Simulation summary

Q: What does r2SCAN+U give for KMnF4·H2O [C2/c, No. 15]?
A: The magnetic ordering temperature in the mean-field approximation is 43 K, the Weiss constant θ is -40 K and the energy span of the magnon dispersion is 5.6 meV.

Task: estimate the r2SCAN+rVV10 with HSE06 band edges result for cubic ZnS(100) with a ZnGa2S4(100) overlayer.
Answer: valence band step from the substrate to the film -0.222 eV and conduction band step from the substrate to the film -0.0537 eV

Task: estimate the r2SCAN+rVV10 result for the CsBrF(110) surface [I4/mmm, No. 139] (outermost layer CsBrF, subsurface CsBrF, from the bulk band edges).
Answer: CBM depth below vacuum 3.11 eV

Task: estimate the r2SCAN+D3(BJ)-ATM result for WMoSc2Mg2O8 [C2/m, No. 12] (at 5 GPa) (remark: not the ground state).
Answer: net magnetization 0.00 Bohr magnetons per atom

Q: What does DFT (r2SCAN) give for CoSi4 [I4/mmm]?
A: The volume is 13.9 Å3/atom.

Task: estimate the DFT (r2SCAN) result for NaAg2Bi3S6 [C2/m].
Answer: E above hull 11 meV atom⁻¹, E_coh 3.11 eV atom⁻¹, D_calc 6.43 g/cm³ and formation energy E_f calculated with spin–orbit coupling (SOC) -0.411 eV atom⁻¹

Q: What does HSE06 + SOC give for NiNbAs [Pnma, No. 62]?
A: The a-axis electrical conductivity per relaxation time σ/τ of the undoped material at 300 K is 77 ×10¹⁸ per Ω m s, the a-axis electrical conductivity per relaxation time σ/τ of the undoped material at 600 K is 94 ×10¹⁸ per Ω m s, the a-axis electrical conductivity per relaxation time σ/τ of the undoped material at 900 K is 120 ×10¹⁸ per Ω m s, the conductivity-to-relaxation-time ratio (undoped, b direction, 300 K) is 74 ×10¹⁸ per Ω m s, the conductivity-to-relaxation-time ratio (undoped, b direction, 600 K) is 87 ×10¹⁸ per Ω m s and the conductivity-to-relaxation-time ratio (undoped, b direction, 900 K) is 100 ×10¹⁸ per Ω m s.

Q: What does r2SCAN+rVV10 give for C8H7N3O3S [P-1]?
A: The E above hull is 363 meV atom⁻¹, the E_coh is 4.86 eV atom⁻¹ and the D_calc is 1.67 g/cm³.

Q: What does DFT (r2SCAN) give for MnSmB4 [Pbam, No. 55]?
A: The D_calc is 6.77 g/cm³, the ΔE vs. competing phases is -4 meV atom⁻¹ and the density of states at the Fermi energy is 0.26 per eV per atom.

Q: What does r2SCAN+rVV10 give for the TiIr3(100)/MoO3(100) interface?
A: The shortest interatomic distance across the interface is 2.14 Å and the dipole-induced potential shift at the interface is -1.45 eV.

Q: What does r2SCAN+rVV10 give for Mo6NiTe6 [C2/m, No. 12]?
A: The D_calc is 7.32 g/cm³, the ΔE vs. competing phases is 31 meV atom⁻¹ and the density of states at the Fermi energy is 0.24 per eV per atom.

Q: What does DFT (r2SCAN) give for InZn4Ag3Sr2 [P-4m2, No. 115]?
A: The worst-axis resistivity scaling figure of merit ρ_0 × λ is 21.6 ×10⁻¹⁶ Ω m².

Q: What does hybrid DFT (HSE06) give for C14H20MnN2O14 [P-1]?
A: The size of the largest magnetic moment inside any manganese atomic sphere is 4.30 μ_B.

Q: What does r2SCAN+rVV10 give for TlRuBr6 [C2/m]?
A: The CBM effective mass is 3.80 mₑ.

Q: What does DFT (r2SCAN) give for pyrochlore Sc2Si2O7 [Fd-3m] (at 4 GPa)?
A: The calculated lowest direct band-gap energy E_dir is 4.422 eV.

Task: estimate the DFT (r2SCAN) result for Pb3B3O10N [Pnma, No. 62].
Answer: volume 13.6 Å3/atom
As measured, Pb3B3O10N (Pnma) has a volume of 13.46 Å³/atom (293 K, diffraction).

Task: estimate the r2SCAN+rVV10 result for AcCaKBr6 [P-31c, No. 163].
Answer: E above hull 81 meV atom⁻¹, E_coh 3.97 eV atom⁻¹, D_calc 3.81 g/cm³ and formation energy E_f calculated with spin–orbit coupling (SOC) -2.204 eV atom⁻¹

Task: estimate the DFT-PBEsol result for TiHf2O6 [P42/mnm, No. 136].
Answer: calculated largest E_g near the Fermi energy 2.685 eV and calculated energy gap between occupied and unoccupied states 2.685 eV

Task: estimate the r2SCAN+U+rVV10 and HSE06 result for VO(SeO3)·H2O [P-1, No. 2].
Answer: highest polar longitudinal optical phonon frequency 3692 1/cm

Task: estimate the DFT (r2SCAN) result for Ru4RhSr10O20 [I4/m, No. 87].
Answer: volume 13.7 Å3/atom

Q: What does DFT (r2SCAN) give for V2FeIr9 [P4/mmm]?
A: The worst-axis resistivity scaling figure of merit ρ_0 × λ is 17.8 ×10⁻¹⁶ Ω m².

Task: estimate the DFT (r2SCAN) result for In3Se [R-3m, No. 166].
Answer: volume 26.8 Å3/atom

Task: estimate the DFT (r2SCAN) result for InMnY3S7 [P63, No. 173].
Answer: root-mean-square displacement of yttrium along the c axis at 298 K 0.096 Å, rms displacement of Y perpendicular to c at 298 K 0.098 Å, root-mean-square displacement of manganese along the c axis at 298 K 0.101 Å, rms displacement of Mn perpendicular to c at 298 K 0.106 Å, root-mean-square displacement of indium along the c axis at 298 K 0.080 Å and rms displacement of In perpendicular to c at 298 K 0.108 Å

Q: What does DFT (r2SCAN) give for Na4P3 [Cmcm, No. 63]?
A: The E_f is -0.51 eV atom⁻¹.

Q: What does SevenNet-0 (machine-learned potential) give for HfRb2F4Cl2 [C2/m, No. 12]?
A: The VRH shear modulus G is 7.84 GPa, the Hill-averaged Young's modulus is 20.08 GPa, the Poisson's ratio from the Hill-averaged bulk and shear moduli is 0.280, the polycrystalline P-wave velocity is 2.559 km/s, the polycrystalline transverse sound velocity is 1.415 km/s and the Debye temperature from elastic constants is 164.2 K.

Q: What does DFT (r2SCAN) give for Zr4SnN2S [P-6m2]?
A: The ⟨V_Bader⟩(Zr) is 13.7 Å^3, the ⟨V_Bader⟩(Sn) is 28.3 Å^3, the ⟨V_Bader⟩(N) is 12.8 Å^3 and the ⟨V_Bader⟩(S) is 20.8 Å^3.

Q: What does r2SCAN + SOC give for CuAg2PTe4 [I-4, No. 82] (remark: The undoped crystal's own electrons and holes change the coefficient by 10 μV/K or more up to 10¹⁹ per cm³ at 300 K, up to 10²⁰ at 600 K and up to 10²⁰ at 900 K, and the second set's often at heavier doping and lower temperature too. Those values hang on the overlap, and on giving electrons and holes the same relaxation time. r2SCAN can close a real gap. HSE06 gives these bands a gap of 0.37 eV)?
A: The electrical conductivity per relaxation time σ/τ of the undoped material at 300 K is 2.1 ×10¹⁸ per Ω m s, the electrical conductivity per relaxation time σ/τ of the undoped material at 600 K is 4.4 ×10¹⁸ per Ω m s and the electrical conductivity per relaxation time σ/τ of the undoped material at 900 K is 7.6 ×10¹⁸ per Ω m s.

Q: What does r2SCAN+rVV10 give for MnTh6Cl15 [Im-3m] (remark: has imaginary modes)?
A: The most negative phonon frequency is -109 1/cm.

Task: estimate the DFT (r2SCAN) result for chlorine at the selenium position (next to 1 Cd, 2 In and 1 Li) in InCdLiSe3 [Cm, No. 8] (1 in 18).
Answer: calculated largest E_g near the Fermi energy 1.450 eV and calculated energy gap between occupied and unoccupied states 0.000 eV

Q: What does DFT (r2SCAN) give for the Mo35C4(001) surface [I4/mmm, No. 139]?
A: The work function φ is 4.15 eV.

Task: estimate the r2SCAN+rVV10 and r2SCAN result for silicon ditelluride [I-42d, No. 122].
Answer: C11 40.0 GPa, C12 -0.6 GPa, C13 20.6 GPa, C33 30.6 GPa, C44 24.0 GPa and C66 8.5 GPa

Q: What does DFT-PBEsol give for a neutral mercury monovacancy in NbHg2F6 [P-31m, No. 162] (27-atom cell, from the pure elements) (remark: doubtful)?
A: The formation energy is 0.16 eV.